Simulation summary

orthorhombic FeB4 (space group No. 58) was studied in r²SCAN, where its bulk elastic modulus equals 283 GPa. Measurements on FeB4 (Pnnm) find a bulk modulus of 252 GPa (orthorhombic Pnnm, 300 K, single crystal X-ray diffraction in diamond anvil cell).
Within HSE, Al on Be's site in MgBeSn2P4 (space group I-4) (remark: further charges may be stable) is found to have a charge-state transition level (+/0) referenced to the VBM of 1.85 eV and a charge-state transition level (+/0) under the CBM of 0.03 eV.
Within r²SCAN, In (space group Fmmm) is found to have a wavelength of the reflectance dip of 570 nm and a reflectivity at the dip wavelength of 83 %.
An interstitial H atom in pucherite (BiVO4) (under the most favorable growth conditions for the defect) was studied in r²SCAN with HSE06 band edges, where its defect formation enthalpy with the Fermi energy at midgap equals -0.04 eV.
Within r²SCAN+SOC, YPd3Al2 (space group P6/mmm) is found to have a DOS within ~0.2 eV of EF of 0.473 states/eV per atom.
Within r²SCAN, monoclinic PbAl2SiO6 (space group No. 15) is found to have a n(Si 3p) per atom summed over filled states of 0.9, an occupied Si 3p band centre relative to the VBM of -4.12 eV, a n(O 2p) per atom summed over filled states of 5.2 and an occupied O 2p band centre relative to the VBM of -2.34 eV.
Within r²SCAN, tetragonal MgAg6Sn2 (space group No. 136) is found to have a volume-normalized absorption cross section of a small nanosphere in water (400–700 nm) of 15 μm²/μm³ and a volume-normalized absorption cross section of a small nanosphere in water (700–1350 nm) of 3.4 μm²/μm³.
Y6IrS5 (space group C2/m) was studied in r²SCAN, where its Bader volume averaged over Y sites equals 15.2 Å3, its Bader volume averaged over Ir sites equals 34.5 Å3 and its Bader volume averaged over S sites equals 27.7 Å3.
Electrons as charge carriers in orthorhombic CdSnSbAs (space group No. 24) was studied in HSE06 + spin-orbit coupling, where its thermoelectric power (TEP) at 900 K with doping of 1e+18 per cubic centimetre equals -73 μV K⁻¹ and its thermoelectric power (TEP) at 900 K with doping of 1e+19 per cubic centimetre equals -115 μV K⁻¹.
Within PET-OMAD-S (machine-learned potential), monoclinic Tl3Bi3Te5Se (space group No. 8) is found to have a formation energy of -0.3 eV/atom.
monoclinic CrCl2F4 (space group No. 12) was studied in r²SCAN+rVV10, where its real part of the dielectric function at 633 nm equals 2.7 and its imaginary dielectric function ε2(633 nm) equals 0.07.
Within r²SCAN+rVV10 with HSE06 band edges, the ZnSe(110)/rhombohedral BaTiO3(11-20) heterojunction is found to have a hole barrier from ZnSe into BaTiO3 of 2.71 eV and an electron barrier from BaTiO3 into ZnSe of 1.38 eV.